DFT results

Ca$_{6}$ZrSe$_{8}$ (Fm$\bar{3}$m, cubic), -2.25% (001) biaxial strain by PET-MAD-S 1.6 (machine-learned potential) => volume 26.3 Å³ per atom
Ag$_{3}$TaSSe$_{3}$ (R3m, rhombohedral) by r²SCAN+D3(BJ)-ATM+SOC => volume 28.7 Å³ per atom
BaHg2O3 (Immm) by r²SCAN => volume 16.9 Å³ per atom
Ta$_{2}$TiMoSi$_{4}$ (Pmm2, orthorhombic), -0.5% [010] uniaxial strain by SevenNet-l3i5 (machine-learned potential) => volume 15.6 Å³ per atom
InN (F$\bar{4}$3m, cubic) by r²SCAN => volume 15.6 Å³ per atom [experiment: InN (P63mc): volume 15.39 Å³/atom (diffraction)]
Lu$_{2}$MgTe$_{4}$ (Fd$\bar{3}$m, cubic) by r²SCAN+rVV10 => volume 33.3 Å³ per atom
Rb$_{2}$NaGaSb$_{2}$ (Ibam, orthorhombic) by r²SCAN+rVV10 => volume 34.1 Å³ per atom
Al$_{4}$GaAs$_{5}$ (I$\bar{4}$, tetragonal) by GFN1-xTB (tight binding) => volume 22.1 Å³ per atom
CuZn3 (Pmmn) by r²SCAN => volume 13.1 Å³ per atom
HfTiPd$_{2}$W$_{2}$ (Imm2, orthorhombic), +0.75% [010] uniaxial strain by mBEEF => volume 16.6 Å³ per atom
Hf$_{2}$Pd$_{3}$Ag (P4mm, tetragonal), +0.5% [001] uniaxial strain by r²SCAN => volume 17.2 Å³ per atom
SrCu$_{2}$GeSb$_{2}$ (P$\bar{3}$m1, trigonal) by PET-MAD-S 1.6 (machine-learned potential) => volume 22.5 Å³ per atom
CuCrSnSe4 (Imma) by r²SCAN => volume 22.1 Å³ per atom
BaSr$_{3}$Ge$_{2}$ (Pmc2$_{1}$, orthorhombic) by r²SCAN => volume 35.1 Å³ per atom
HgHfPd (P4/nmm, tetragonal) by r²SCAN => volume 19.4 Å³ per atom
Fe$_{2}$CoNi (F222, orthorhombic) by PET-OMat-S (machine-learned potential) => volume 11.3 Å³ per atom